DFT results

Calculations on PdAs2O6 (P-31m) (biaxially strained by -1% in the (10-10) plane) with r2SCAN yield a lattice constant c of 4.606 Å, a density of 6.234 g/cm³, a mean distance to the nearest neighbour of 1.872 Å, a shortest distance from Pd to its first shell of neighbours of 2.190 Å, a longest distance from Pd to its first shell of neighbours of 2.219 Å and a strain normal to the (10-10) plane of 0.844 %. Experiment gives unstrained PdAs2O6 (P-31m) a = 4.82, c = 4.665 Å (290 K, X-ray powder diffraction).
Calculations on Ni2Cu2LiLa (P-3m1) (biaxially strained by +2% in the (10-10) plane) with r2SCAN yield a lattice constant c of 6.773 Å, a density of 6.750 g/cm³, a mean distance to the nearest neighbour of 2.495 Å, a shortest distance from La to its first shell of neighbours of 2.971 Å, a longest distance from La to its first shell of neighbours of 3.387 Å and a strain normal to the (10-10) plane of -1.990 %.